Calculated properties

Compound  Symmetry  Case  Method  Remark  Result  measured
Tl3U3ZrS8  R-3m, rhombohedral  -  r2SCAN+rVV10  -  U-projected spin moment magnitude from a calculation with spin-orbit coupling 2.26 μB; Zr-projected spin moment magnitude from a calculation with spin-orbit coupling 0.25 μB; total spin moment (SOC included) 8.62 μB per formula unit  -
KNaAu2Te2  P-3m1, trigonal  -  GGA-PBEsol  -  wavenumber of the lowest-lying optical phonon at the Brillouin zone centre (negative if imaginary) 27.81 cm^-1  -
CoPt5Zn4  P4/mmm  -0.5% biaxial strain in the (001) plane  r²SCAN  -  unit-cell parameter a 2.805 Å; unit cell dimension c 17.73 Å; calculated density 15.42 g cm⁻³; ⟨d_NN⟩ 2.656 Å; smallest first-neighbour distance of platinum 2.638 Å; longest Pt–X distance (X = first-shell neighbor) 2.805 Å  -
Mg2AuAl3  P6_3/mmc, hexagonal  -  r²SCAN  -  N(E_F) including spin-orbit coupling 0.25 per eV per atom  -
SeOF2  Pca21  -  the Bethe-Salpeter equation (on r2SCAN's bands)  -  Bethe-Salpeter binding energy E_b of the first singlet exciton 1.771 eV; exciton singlet–triplet splitting 791.6 meV; f_osc (first bright exciton, optimal polarization) 1.8 per nm³; total oscillator strength density of the lowest-lying bright exciton 0.59 per nm³; offset above S_1 of the lowest singlet exciton that is not optically dark 29 meV; E(first bright exciton) − E(S_1) 29 meV  -
Ca3Ag4Al7  C2/m, monoclinic  -  r²SCAN  -  density of states at the Fermi level 0.36 per eV per atom  -
LiAlB14  Imma, orthorhombic  free carriers (electrons)  r2SCAN with spin–orbit coupling  -  thermoelectric power (TEP) at 600 K with doping of 1e+18 per cubic centimetre -546 μV K⁻¹; thermoelectric power (TEP) at 600 K with doping of 1e+19 per cubic centimetre -349 μV K⁻¹; thermoelectric power (TEP) at 600 K with doping of 1e+20 per cubic centimetre -164 μV K⁻¹; thermoelectric power (TEP) at 600 K with doping of 1e+21 per cubic centimetre -45 μV K⁻¹  -
Cu3Au-type PdCu3  -  at 3 GPa  HSE  -  V/N 12.5 Å³/atom  PdCu3 (Pm-3m) at ambient pressure: volume 12.56 Å³/atom (diffraction)
Zn3PbS4  Pm-3m, cubic  -  MN15-L  -  mean density of states in a window of roughly ±0.4 eV centred on E_F 0.131 states/eV per atom  -
LaCrS3  Pnma  -  r2SCAN shifted to the HSE06 gap  -  calculated absorption onset relative to the band gap 0.64 eV; E_onset (direct absorption, α = 10/μm) 2.15 eV; direct absorption coefficient at 589 nm 7.2 per μm; ideal solar cell efficiency for a 0.5 μm thick absorber with direct absorption only 17.2 %  -
KCoO2  P4/nmm, tetragonal  +1% biaxial strain in the (001) plane  HSE  not the ground state; without LO-TO splitting  highest-frequency Γ mode without LO–TO splitting 812 cm^-1  -
TaN(10-11) (P-6m2)/rhombohedral NaTmS2(10-14) stack  -  -  r2SCAN+rVV10  this method failed a lab check: work of separation  work of separation 2.34 J m⁻²  -
stannite Cu2ZnGeSe4  I-42m  Mg on Cu's site  HSE  -  (+1/0) CTL above the VBM 0.93 eV; (+1/0) CTL below the CBM 0.00 eV  -
Mg3Sc3Rh2  P-62m  -  HSE  -  wavenumber of the lowest-lying optical phonon at the Brillouin zone centre (negative if imaginary) 84.49 cm^-1  -
Co2HfV  P4/mmm  -  r²SCAN  -  V/N 14.0 Å³/atom  -
C7H3IN4  P21  -  r2SCAN+D3(BJ)  without LO-TO splitting  highest-frequency Γ mode without LO–TO splitting 3222 cm^-1  -
CeMgRuRh  Pmmm  -  r²SCAN  -  absorption cross section per unit volume of a small sphere in water from 400 to 700 nm 11 μm²/μm³; absorption cross section per unit volume of a small sphere in water from 700 to 1350 nm 4.7 μm²/μm³  -
Cs2VS3  Cmcm, orthorhombic  -  r2SCAN+rVV10  -  mean atoms-in-molecules (AIM) charge on Cs 0.80 e; mean atoms-in-molecules (AIM) charge on V 1.59 e; mean atoms-in-molecules (AIM) charge on S -1.07 e  -
GaBP2  P-4m2, tetragonal  -0.5% uniaxial strain along [001]  HSE  -  calculated band-gap energy 1.25 eV  -
C13H8BrI2NO  P-1, triclinic  -  r2SCAN+rVV10  -  mean atoms-in-molecules (AIM) charge on C 0.09 e; mean atoms-in-molecules (AIM) charge on H 0.14 e; mean atoms-in-molecules (AIM) charge on O -1.22 e; mean atoms-in-molecules (AIM) charge on N -1.34 e; mean atoms-in-molecules (AIM) charge on I 0.13 e; mean atoms-in-molecules (AIM) charge on Br -0.10 e  -
Mg2CdO3  P-3m1, trigonal  -  r2SCAN with spin–orbit coupling  -  spin-orbit-induced spin splitting in the valence band 0.00 meV; valence-band spin-splitting coefficient α 0.00 eV Å; spin splitting of the conduction band 0.00 meV; spin-splitting strength α in the conduction band 0.00 eV Å  -
TaW3S4Te4  Pm  -  SOGGA  -  mean density of states in a window of roughly ±0.4 eV centred on E_F 0.294 states/eV per atom  -
TiMo  Cmmm  -  r²SCAN  -  hyperbolic bandwidth 0.00 eV; average interband ε₂ between 800 and 2500 nm 43  -
CaY5Mg4  P4/mmm, tetragonal  -  r²SCAN  -  K_0 39 GPa  -
Al2AsS4  P4/nnc, tetragonal  -  r²SCAN  -  Debye characteristic temperature 331 K; minimal lattice thermal conductivity (k_min) 0.71 W m⁻¹ K⁻¹  -
Zr5Ge4(110)  P4_12_12, tetragonal  outermost layer a half layer of Zr, subsurface 2 Ge  r²SCAN  -  surface energy per unit area 1.73 J m⁻²  -
La2Mo3O12  P-421m  -  r²SCAN  -  V/N 19.0 Å³/atom  La2Mo3O12 (C2/c): volume 15.21 Å³/atom (diffraction)
CuIr2O6  P4_2/mnm, tetragonal  -  r2SCAN+U  -  density of states at the Fermi level 0.36 per eV per atom  -
NiPd6Ga  Cmmm  -  r²SCAN  -  net spin moment 0.00 μB/atom  -
Sr2Zn3In  Fmmm  -  r²SCAN  -  plasma energy ħω_p 4.30 eV; rms electron group velocity at E_F 5.20 ×10⁵ m/s; figure of merit ρ_0λ 15.4 ×10⁻¹⁶ Ω m²; lowest free-carrier plasma energy 3.45 eV; max. plasma freq. 4.71 eV; resistivity–mean free path product along the best axis 13.3 ×10⁻¹⁶ Ω m²  -
AgIrS2  P2/c, monoclinic  -  r2SCAN with spin–orbit coupling  -  spin-orbit-induced spin splitting in the valence band 0.00 meV; valence-band spin-splitting coefficient α 0.00 eV Å; spin splitting of the conduction band 0.00 meV; spin-splitting strength α in the conduction band 0.00 eV Å  -
GdTa6Cl18  R-3, rhombohedral  -  r2SCAN+rVV10  -  V/N 25.0 Å³/atom  -